First-principles data

AlMnNi2C (aluminum manganese nickel carbide) in P4/mmm, No. 123
functional: PBEsol
polycrystalline transverse sound velocity: 4.224 km s⁻¹
θ_D^el: 643.4 K

BaIr2Si9 (barium iridium silicide) in C2/c, No. 15
functional: r2SCAN
C11: 251 GPa
C12: 68.8 GPa
C13: 77.5 GPa
C22: 238 GPa
C23: 65.9 GPa
C33: 267 GPa

ordered In0.75Al0.25Sb in I-42m, No. 121, C substitutional on Sb (CSb)
functional: r2SCAN+rVV10 with HSE06 band edges
(0/-) acceptor level above the valence band: 0.02 eV
(0/-) acceptor level below the conduction band: 0.81 eV

GaSb2BP4 in Pm, No. 6
functional: r2SCAN
hole eff. mass (directional harmonic avg.): 0.559 m_e

C10H14Cl2MnN2O2 in P-1, No. 2
functional: r2SCAN+rVV10
energy above the convex hull: 165 meV atom⁻¹
cohesive energy E_c: 4.62 eV atom⁻¹
density ρ: 1.72 g cm⁻³

rock-salt strontium sulphide
functional: revTPSS
V/N: 28 A^3/atom
observed: volume = 27.14 Å³/atom (diffraction)

CoPO3F·3H2O in P-1
functional: r2SCAN+U+rVV10
bulk modulus B: 46 GPa

C3H5N7O5 in P21, No. 4
functional: HSE06
calculated band-gap energy: 4.6 eV

HfSiOxNy glass (Hf:Si = 74:26, O:N = 57:43)
functional: r2SCAN+rVV10
remark: a learned potential made the glass
harmonic specific heat at 100 K: 0.117 J/g·K
harmonic specific heat at 150 K: 0.173 J/g·K
harmonic specific heat at 200 K: 0.219 J/g·K
harmonic specific heat at 250 K: 0.256 J/g·K
harmonic specific heat at room temperature: 0.284 J/g·K
harmonic specific heat at 400 K: 0.323 J/g·K

TiAgAuIn intermetallic in I-4m2, No. 119
functional: r2SCAN
electronic DOS at the Fermi energy: 0.42 per eV per atom

Mn3Cr3Sb2O16 in Cm, No. 8
functional: r2SCAN+U
mean Mn Bader volume: 6.8 Å^3
mean Cr Bader volume: 7.4 Å^3
mean Sb Bader volume: 9.2 Å^3
mean O Bader volume: 12.8 Å^3

Mg2MnSnO6 (magnesium manganese tin oxide) in R3, No. 146
functional: r2SCAN+U
hole effective mass in the ab plane: 11 m_e
hole effective mass along c: 5.7 m_e

Mn3Fe2W(PO4)6 in P1, No. 1
functional: r2SCAN+U
C11: 144 GPa
C12: 75.8 GPa
C13: 78.1 GPa
C22: 150 GPa
C23: 70.8 GPa
C33: 184 GPa

CaGe(BO3)2 in R-3, No. 148, Be substitutional on B (BeB), at the allowed chemical potentials that minimize its formation energy
functional: r2SCAN with HSE06 band edges
remark: further charges may be stable
E_f(q = +2, E_F = E_VBM): 1.17 eV
E_f(q = +1, E_F = E_VBM): 1.83 eV
E_f(q = 0, E_F = E_VBM): 2.30 eV
E_f(q = -1, E_F = E_VBM): 4.33 eV

C14H8CuF4N4O4 in P-1, No. 2
functional: HSE06
calculated smallest valence-to-conduction band separation at the same k-point: 3.76 eV

C10H19N2O4P in P21
functional: r2SCAN+rVV10
minimum hydrogen–nitrogen bond distance d_min: 1.02 angstrom
minimum carbon–hydrogen bond distance d_min: 1.09 angstrom
minimum carbon–oxygen bond distance d_min: 1.22 angstrom
minimum hydrogen–phosphorus bond distance d_min: 1.39 angstrom